- Mn2TiS6 (C2/m): r2SCAN+rVV10 me* along b 0.30 m₀, me*[001] 1.0 m₀, me* (⊥ bc) 47 m₀
- SnTe (Cmcm): r2SCAN+rVV10 average volume per atom 31.7 Å3/atom; vs experiment: SnTe (Fm-3m): volume 31.45 Å³/atom (diffraction)
- Sr2Al3 (Fdd2): r²SCAN (remark: metallic, and in good metals electrons carry most of the heat) electronic thermal conductivity κe at 300 K estimated using the Wiedemann-Franz law 5.1 W/mK, bulk-to-shear modulus ratio 1.67, longitudinal elastic wave velocity (vl) 4.79 km s⁻¹, transverse speed of sound 2.76 km s⁻¹, average elastic wave velocity vm 3.06 km s⁻¹, TD 301 K, minimal lattice thermal conductivity (k_min) 0.62 W/mK
- Rb2PdF6 (P63mc), at 300 K: r²SCAN κL along a 0.78 W/mK, lattice thermal conductivity κl in the b direction 0.78 W/mK, κL along c 0.62 W/mK
- Cu2WO4 (P-1), Ta_W, atomic position 2i: 0.49, 0.07, 0.82: r2SCAN with HSE06 band edges (remark: further charges may be stable) zero-phonon line energy E_ZPL for capture of an electron by the defect with charge 0 1.79 eV, relaxation energy for electron capture in charge state 0 0.21 eV, ⟨ħω⟩ (e⁻ capture, initial q = 0) 62 meV, S (Huang–Rhys, lower bound) for e⁻ capture at q = 0 3.3, classical CC-diagram barrier to nonradiative electron trapping by a defect of charge 0 3.07 eV, luminescence band maximum for radiative capture of an electron by the defect with charge 0 1.59 eV
- Rb2K3AgO2Te (Pmm2), +3% equibiaxial strain in (100): PBEsol static dielectric constant ε0 9.1
- HgCd3Se4 (P-43m), Li on Cd's site, in the growth that favours it most: r2SCAN+rVV10 with HSE06 band edges (remark: further charges may be stable) formation energy at the VBM for charge state +1 0.87 eV, formation energy at the VBM for charge state -1 0.98 eV
- AgAu6Al (P4/mmm): r²SCAN DOS at EF 0.30 per eV per atom
- La4Co3O9 (Pnma): r2SCAN+U G 48 GPa, Young modulus 127 GPa
- Au2Cu13 (P-1), Cd_Au, on 1 of 4 sublattice sites: r²SCAN energy of substitution 0.37 eV
- NaZnP (P4/nmm): r²SCAN highest phonon frequency ω_max 321 1/cm, highest zone-center longitudinal optical phonon frequency 321 1/cm, DOS-weighted average phonon frequency ωav 176 1/cm, first-moment Debye temperature 338 K, largest phonon band gap 0 1/cm, zero-point energy (ZPE) 32.8 meV atom⁻¹
- Nb2Pt9Zn (P4/mmm): r²SCAN (remark: metallic, and in good metals electrons carry most of the heat) bulk-to-shear modulus ratio 2.45, longitudinal elastic wave velocity (vl) 4.65 km s⁻¹, transverse speed of sound 2.39 km s⁻¹, average elastic wave velocity vm 2.67 km s⁻¹, TD 320 K, minimal lattice thermal conductivity (k_min) 0.85 W/mK